| Formula | Space group | Case | experiment | Method | Remark | Result |
|---|---|---|---|---|---|---|
| InGeSb | No. 156 | - | - | vdW-DF3-opt1 | - | DOS within ~0.4 eV of EF 0.366 states/eV per atom |
| ordered Zr0.2Ti0.8Se2 | No. 164 | 2 GPa | - | r2SCAN+D3(BJ) | - | relative change in volume ΔV/V0 -5.111 % |
| Ca3NbO6 | Cmc21 | - | - | HSE06, on the structure from r2SCAN | - | clamped-ion dielectric permittivity ε(∞) 5.73 |
| Cu2HgGeTe2S2 | C2 | - | - | DFT-HSE06 | - | theoretical bandgap 0.6 eV |
| MgIn2S4 | No. 10 | - | MgIn2S4 (Fd-3m): volume = 21.80 Å³/atom (diffraction) | r2SCAN+rVV10 | - | atomic volume 21 Å³/atom |
| ilmenite CdSnO3 | No. 148 | - | - | DFT-PBEsol | - | atomic volume 13 Å³/atom |
| Ag2GeS3 | Cm | Pb substituting for Ag, 1 in 12 | undoped Ag2GeS3 (Cmc21): band gap = 2.04 eV (powder, UV-vis diffuse reflectance) | OFR2 | - | theoretical width of the largest electronic gap close to EF 0.447 eV; theoretical HOMO-LUMO energy gap ΔEHL 0.000 eV |
| Ca2(O2)Cl3 | No. 12 | - | - | DFT-HSE06 | - | largest magnitude of the magnetisation integrated over one O-centred atomic sphere 0.33 μB |
| β-Ga2O3 | No. 12 | Vac(Ga)–F(O) pair | - | DFT-r2SCAN | the host may rearrange around v_Ga(-2); v_Ga can rearrange into a lower defect | Eb (F(O) (q = +1) + Vac(Ga) (q = -2) ⇌ (F(O)-Vac(Ga)) (q = -1), positive = bound) 2.14 eV |
| a-SiO2/mostly crystalline HfO2 interface with a 50/50 Ce/W mixed-oxide layer | - | - | - | DFT-r2SCAN | a learned potential made the glass | threshold voltage shift -0.465 V; thickness added by the inserted layer 3.689 Å; per-cation energy referenced to the corresponding crystalline oxide 0.353 eV |
| BaCaPt8B2 | No. 191 | - | - | DFT-r2SCAN | - | Ca quadrupolar coupling constant CQ (absolute value) 2.59 MHz; highest Ca NQR frequency 0.555 MHz; EFG asymmetry (B) 0.00 |
| C4H11NO2 | P21/c | - | - | r2SCAN+D3(BJ) | - | theoretical minimum direct energy gap 5.806 eV |
| BaLaAuSi3 | No. 69 | - | - | DFT-r2SCAN | - | reflectivity for light of wavelength 450 nm 42 %; reflectivity for light of wavelength 550 nm 48 %; reflectivity for light of wavelength 633 nm 43 %; reflectivity for light of wavelength 650 nm 42 % |
| La2Cu3AlGe4 | No. 115 | - | - | DFT-r2SCAN | - | 400–700 nm absorption cross section per volume of a sphere in water in the small-particle limit 12 μm²/μm³; 700–1350 nm absorption cross section per volume of a sphere in water in the small-particle limit 5.1 μm²/μm³ |
| AlAs0.5P0.5/In0.375Al0.625P on AlAs0.4375P0.5625(001) | - | - | - | HSE06 + SOC | - | conduction band offset Ec(In0.375Al0.625P) − Ec(AlAs0.5P0.5) 0.093 eV; valence band offset Ev(AlAs0.5P0.5) − Ev(In0.375Al0.625P) 0.000 eV; theoretical band gap of AlAs0.5P0.5 2.050 eV; theoretical band gap of In0.375Al0.625P 2.143 eV |
| SrMnIrO6 | No. 149 | - | - | r2SCAN+U | - | magnetization M 0.0 μ_B/atom |
| Ca3Be6(B3O10)(BO3)2F | No. 176 | - | - | DFT-r2SCAN | - | bandgap pressure coefficient αP 13.8 meV/GPa; theoretical volumetric deformation potential of the energy gap -2.13 eV; theoretical V(∂Eg^dir/∂V) -2.14 eV; hydrostatic bulk modulus 154 GPa |
| TaRh3Ga2 | No. 123 | - | - | DFT-r2SCAN | metallic, and in good metals electrons carry most of the heat | K/G 2.21; speed of sound (longitudinal) 5.51 km/s; transverse sound velocity 2.93 km/s; mean sound velocity vm 3.27 km/s; Debye temperature 403 K; minimum lattice thermal conductivity 1.1 W/m·K |
| RuPt2NiAl4 | No. 65 | - | - | WC | - | DOS within ~0.2 eV of EF 0.341 states/eV per atom |
| Sc2RhSn | No. 123 | - | - | DFT-r2SCAN | - | EFG Vzz (Sc) -0.14 ×10²¹ V/m²; EFG asymmetry (Sc) 0.00; Sc quadrupolar coupling constant CQ (absolute value) 0.758 MHz; highest Sc NQR frequency 0.162 MHz; EFG Vzz (Rh) 2.09 ×10²¹ V/m²; EFG asymmetry (Rh) 0.00 |
| Ni8Zn | No. 139 | - | - | DFT-PBEsol | - | a-axis length 7.395 Å; c-axis lattice parameter 3.487 Å; density 9.316 g/cc; average nearest-neighbor distance 2.437 Å; shortest Ni nearest-neighbour distance 2.430 Å; maximum distance from Ni to its first-shell neighbors 2.500 Å |
| Hf2Ru | No. 123 | (110)-oriented surface, d_slab = 9.1 Å | - | DFT-HSE06 | doubtful: it includes the strain energy of another functional's geometry | γ_surf 2.0 J/m^2 |
| CoPt5Bi | No. 123 | - | - | DFT-r2SCAN | - | abs(m_spin) on Co (SOC) 2.34 μB; abs(m_spin) on Pt (SOC) 0.15 μB |
| CoAl (110) on an AlN (11−20) substrate | - | - | - | r2SCAN+rVV10 | this method failed its lab check | work of separation 2.00 J/m^2; work of adhesion (limited to the metal's work of cohesion) 2.00 J/m^2; contact angle 105 deg |
| SrBi(BF4)F6 | No. 14 | - | - | DFT-r2SCAN | - | bulk modulus B 26 GPa |
| BaRhGe3 | I4mm | - | - | DFT-r2SCAN | - | occupation n_4p per Ge atom 2.8; centroid of the occupied Ge 4p PDOS (EF = 0) -2.92 eV |
| Zr2NbMo3 | No. 166 | - | - | DFT-HSE06 | - | theoretical bandgap 0.0 eV |
| AuGeTe | No. 156 | - | - | phonons alone in r2SCAN, at 300 K | - | mean free path of conduction electrons at 300 K with the r2SCAN meta-GGA 5.5 nm |
| Ti6AlSn | P-6m2 | 1 + 1 superlattice | - | BEEF-vdW | doubtful: it includes the strain energy of another functional's geometry | ΔHf -0.3 eV atom⁻¹ |
| TaNb2Co9 | - | (0001) film, about 12 Å thick (on the ordered crystal's own axes) | - | DFT-PBEsol | - | E_vac − EF 4.9 eV |
| MoTeS4 | No. 10 | - | - | PBEsol+DMFT | - | theoretical bandgap 0.0 eV |
| TlSe-type InGaSe2 | I4/mcm | (100) surface, 8.1 Å film | - | DFT-HSE06 | - | E_vac − EF 5.2 eV |